First-principles data

At the hybrid DFT (HSE06) level, CaAg₂GeS₄ (space group I222, no. 23) (uniaxial strain ∥ [100]: -0.75%) shows a volume of 22.4 Å³ per atom.
According to DFT (PBEsol), Cs₂VOF₅ (space group I4mm, no. 107) has a volume of 19.8 Å³ per atom.
According to DFT (r2SCAN), Y11Al2Ge8 (space group I4/mmm) has a volume of 23.6 Å³ per atom.
At the DFT (r2SCAN) level, CuGa2 (space group I4/mcm) shows a volume of 14.9 Å³ per atom. Experimentally, CuGa2 (P4/mmm) has a volume of 15.59 Å³/atom (diffraction).
At the MACE-MPA-0 (machine-learned potential) level, WC-type NbN shows a volume of 10.9 Å³ per atom. In the lab, it shows a volume of 10.44 Å³/atom (diffraction).
At the PET-MAD-S 1.6 (machine-learned potential) level, ordered Mg₀.₅Hg₀.₅S (space group Cm, no. 8) shows a volume of 22.2 Å³ per atom.
At the rVV10 level, ZrSnS₂Te₂ (space group P3m1, no. 156) (uniaxial strain ∥ [112̄0]: +0.75%) shows a volume of 28.1 Å³ per atom.
According to r2SCAN+rVV10, CuIn₂AsSe₂ (space group I4̄m2, no. 119) has a volume of 25.5 Å³ per atom.